Computed values

Within r2SCAN meta-GGA, MgZr5Ru6 (Immm) is found to have a real part of the dielectric constant at a wavelength of 633 nm of 6.0 and a dielectric loss factor ε″ at 633 nm wavelength of 21. La2Zr2O5Te2 (I4/mmm) was studied in HSE06 hybrid DFT, where its enthalpy of formation equals -3.05 eV per atom. LuBeF5 (Pnma) was studied in PBE0, where its calculated VBM–CBM gap equals 10.44 eV. O vacancy in BaTiTeO6 (P-31c) was studied in the study of a defect in HSE06 (with r2SCAN's lattice and size correction), where its depth of the deepest anion vacancy level from the nearest band edge (HSE06) equals 1.90 eV and its HSE06 donor ionization energy equals 1.90 eV. Within r2SCAN+rVV10, Cs3Sr2USe6 (C2/m) is found to have a net spin moment of 0.00 Bohr magnetons per atom. PdAl (P213) was studied in r2SCAN meta-GGA, where its vibrational Helmholtz free energy at 50 K equals 38 meV atom⁻¹, its vibrational Helmholtz free energy at 100 K equals 36 meV atom⁻¹, its vibrational Helmholtz free energy at 200 K equals 21 meV atom⁻¹, its vibrational Helmholtz free energy at 298 K equals -4 meV atom⁻¹, its vibrational Helmholtz free energy at 600 K equals -122 meV atom⁻¹ and its vibrational Helmholtz free energy at 1000 K equals -338 meV atom⁻¹. Within r2SCAN + spin-orbit coupling, positive charge carriers (holes) in rocksalt lanthanum arsenide (remark: The undoped crystal's own electrons and holes change the coefficient by 10 μV/K or more up to 10¹⁹ per cm³ at 300 K, up to 10²⁰ at 600 K and up to 10²⁰ at 900 K, and the second set's often at heavier doping and lower temperature too. Those values, of which some even have their sign reversed, hang on the overlap, and on giving electrons and holes the same relaxation time. r2SCAN can close a real gap. HSE06 gives these bands no gap) is found to have a S (900 K, doping 1e+18 cm⁻³) of -42 uV/K, a S (900 K, doping 1e+19 cm⁻³) of -32 uV/K, a S (900 K, doping 1e+20 cm⁻³) of 64 uV/K and a S (900 K, doping 1e+21 cm⁻³) of 136 uV/K. Within r2SCAN meta-GGA, B20 iron germanide (P213) is found to have a max. atomic moment of 2.26 μB, a magnetisation μ0M of 0.00 T, an abs(P(EF)) of 0.00 % and an energy gain of the FM state over the most stable alternative spin configuration of -16.3 meV per magnetic atom. Measurements on FeGe (P213) find an ordered moment of 1 μB (for Fe) and a saturation moment per atom of 0.5 μB (B20, bulk, field-saturated helimagnet). MnNi3 (I4/mmm) was studied in r2SCAN meta-GGA, where its enthalpy of formation equals -0.13 eV per atom. Au2ZnAl2 (Pmmn) was studied in r2SCAN meta-GGA, where its elastic stiffness constant C44 equals 53.9 GPa, its elastic stiffness constant C55 equals 55.9 GPa and its elastic stiffness constant C66 equals 20.4 GPa. PbZnSe2 (Pmmn) was studied in rev-vdW-DF2, where its enthalpy of formation equals -0.48 eV per atom. SrCuRuO6 (C2) was studied in HSE06 hybrid DFT, where its calculated VBM–CBM gap equals 1.07 eV.